Simulation summary

Q: What does r2SCAN, harmonic, at constant volume give for orthorhombic ScNiH4 (No. 36)?
A: The constant-volume heat capacity at 298 K (r2SCAN, harmonic approximation) is 69.6 J/(mol K).

Q: What does r2SCAN+rVV10 give for BaPdSb (P63/mmc)?
A: The E_above_hull is 0.0 meV per atom, the cohesive energy is 4.17 eV per atom, the Fermi-level density of states is 0.70 per eV per atom, the Sommerfeld constant without mass enhancement is 4.92 mJ/(mol K²), the mass density is 6.81 g/cm³ and the spin-orbit-corrected formation energy per atom is -1.016 eV per atom.

Task: estimate the r2SCAN meta-GGA result for La3AgAu (Cmcm).
Answer: E_above_hull 41 meV per atom, cohesive energy 4.06 eV per atom, Fermi-level density of states 0.88 per eV per atom, Sommerfeld constant without mass enhancement 10.40 mJ/(mol K²), mass density 8.07 g/cm³ and spin-orbit-corrected formation energy per atom -0.454 eV per atom

Task: estimate the r2SCAN meta-GGA result for Co2HfGa (Fm-3m).
Answer: E_above_hull 0.0 meV per atom, cohesive energy 5.12 eV per atom, Fermi-level density of states 0.24 per eV per atom, Sommerfeld constant without mass enhancement 2.28 mJ/(mol K²), mass density 11.14 g/cm³ and spin-orbit-corrected formation energy per atom -0.460 eV per atom

Task: estimate the r2SCAN+rVV10 result for CsCl-type DySb (remark: 4f levels left out).
Answer: E_above_hull 428 meV per atom, Fermi-level density of states 0.48 per eV per atom, Sommerfeld constant without mass enhancement 2.28 mJ/(mol K²), mass density 8.84 g/cm³ and spin-orbit-corrected formation energy per atom -0.968 eV per atom

Task: estimate the r2SCAN meta-GGA result for hexagonal Sc3Zr3IrTe2 (No. 189).
Answer: E_above_hull 21 meV per atom, cohesive energy 5.39 eV per atom, Fermi-level density of states 0.68 per eV per atom, Sommerfeld constant without mass enhancement 14.49 mJ/(mol K²), mass density 7.15 g/cm³ and spin-orbit-corrected formation energy per atom -0.851 eV per atom

Q: What does r2SCAN meta-GGA give for orthorhombic LaAgAs2 (No. 57)?
A: The E_above_hull is 0.0 meV per atom, the cohesive energy is 4.09 eV per atom, the Fermi-level density of states is 0.09 per eV per atom, the Sommerfeld constant without mass enhancement is 0.88 mJ/(mol K²) and the mass density is 7.15 g/cm³.
Experimentally, it has a Sommerfeld coefficient of 1.2 mJ/(mol K²) (from 2 to about 6 K, from the heat capacity, on a single crystal).

Q: What does r2SCAN+rVV10 give for LaBi (Fm-3m)?
A: The E_above_hull is 0.0 meV per atom, the cohesive energy is 4.69 eV per atom, the Fermi-level density of states is 0.08 per eV per atom, the Sommerfeld constant without mass enhancement is 0.36 mJ/(mol K²), the mass density is 7.94 g/cm³ and the spin-orbit-corrected formation energy per atom is -1.297 eV per atom.
Experimentally, it has a Sommerfeld coefficient of 0.95 mJ/(mol K²) (NaCl type) and a formation enthalpy of -53 kcal/mol (NaCl type).

Task: estimate the PBEsol+DMFT result for tetragonal LaCoIrGe2 (No. 119).
Answer: electronic specific heat coefficient 9.005 mJ/(mol K²)

Task: estimate the r2SCAN, quasi-harmonic to first order, at constant pressure, with the electrons' part, if any result for CsMgF3 (Pm-3m).
Answer: heat capacity at constant pressure at room temperature (r2SCAN) 116.5 J/(mol K)

Q: What does r2SCAN meta-GGA give for La2Ir2Ge2C (C2/m)?
A: The E_above_hull is 5 meV per atom, the cohesive energy is 6.16 eV per atom, the Fermi-level density of states is 0.59 per eV per atom, the Sommerfeld constant without mass enhancement is 9.73 mJ/(mol K²), the mass density is 9.84 g/cm³ and the spin-orbit-corrected formation energy per atom is -0.799 eV per atom.

Task: estimate the PBEsol+DMFT result for cubic Ti3SnC (No. 221).
Answer: electronic specific heat coefficient 12.860 mJ/(mol K²)